Computed values

When Be1 F5 V1 [C2/c, monoclinic] is calculated with r²SCAN+U, the formation enthalpy is -3.32 eV/atom.
We ran r²SCAN on Al4 La2 Li3 Mg1 [P4̄m2, tetragonal] and found that its formation enthalpy is -0.17 eV/atom.
When a random alloy of Mo0.5Nb0.5Se2 [P63/mmc] is calculated with r²SCAN+rVV10, the formation enthalpy is -0.87 eV/atom.
When CaCu5-type ThNi₅ is calculated with r²SCAN, the formation enthalpy is -0.36 eV/atom. In the lab, ThNi5 (P6/mmm) shows a formation enthalpy of -208.8 kJ/mol (high-temperature direct synthesis calorimetry).
We ran HSE on As1 Ge3 P3 [Pnma, orthorhombic] and found that its formation enthalpy is -0.03 eV/atom.
When Co1 F3 Na1 [Pnma, orthorhombic] is calculated with HSE, the formation enthalpy is -2.67 eV/atom.
We ran HSE06+D3(BJ) on Ge1 S8 Si3 [I4̄2m, tetragonal] and found that its formation enthalpy is -0.73 eV/atom.
We ran PET-OMat-S (machine-learned potential) on Au1 Sr2 Zn1 [P2₁/m, monoclinic] and found that its formation enthalpy is -0.52 eV/atom.
When orthorhombic cesium sulfate is calculated with LAK, the formation enthalpy is -2.08 eV/atom. In the lab, Cs2SO4 (Pnma) shows a formation enthalpy of -1419 kJ/mol, or -2.101 eV/atom (orthorhombic H1_6, 298 K).
We ran r²SCAN on Fe1 Sc2 [I4/m, tetragonal] (spin polarization neglected) and found that its formation enthalpy is 0.14 eV/atom.
When Fe8Co7B2 [P4/mbm] is calculated with r²SCAN, the formation enthalpy is -0.11 eV/atom.
We ran r²SCAN on Cu5 Ni4 [I4/mmm, tetragonal] and found that its formation enthalpy is 0.05 eV/atom.
We ran r²SCAN on Zr2AlC MAX phase [P63/mmc] and found that its formation enthalpy is -0.74 eV/atom.
When Al2 Ga2 S1 Se3 Te2 [Cm, monoclinic] (periodic 1/1 multilayer) is calculated with PBEsol+D3 (remark: doubtful: it includes the strain energy of another functional's geometry), the formation enthalpy is -0.61 eV/atom.
When Ba4Ni [Pm-3m] is calculated with HSE, the formation enthalpy is 0.03 eV/atom.
When Tc1 W4 [P4₂/mmc, tetragonal] is calculated with r²SCAN, the formation enthalpy is 0.07 eV/atom.
When cubic Laves phase ytterbium dialuminide is calculated with revPBE+D3, the formation enthalpy is -0.44 eV/atom.
When Sr5Ta4O15 [P-3c1] is calculated with r²SCAN, the formation enthalpy is -3.33 eV/atom.
We ran r²SCAN on Cs1 Li17 Nb18 O36 [P3̄m1, trigonal] and found that its formation enthalpy is -2.56 eV/atom.
When La1 Sb3 Sn1 [Pbcm, orthorhombic] is calculated with r²SCAN+rVV10, the formation enthalpy is -0.53 eV/atom.
We ran GGA-PBEsol on double perovskite Ba₂NiMoO₆ [Fm3̄m, cubic] and found that its formation enthalpy is -2.26 eV/atom.
When ScNiC2 [Amm2] is calculated with r²SCAN, the formation enthalpy is -0.46 eV/atom.
When Cr1 Ta2 Te6 [C2/m, monoclinic] is calculated with r²SCAN+rVV10, the formation enthalpy is -0.39 eV/atom.
When K2InTlI6 [R3] is calculated with DFT-LDA, the formation enthalpy is -1.17 eV/atom.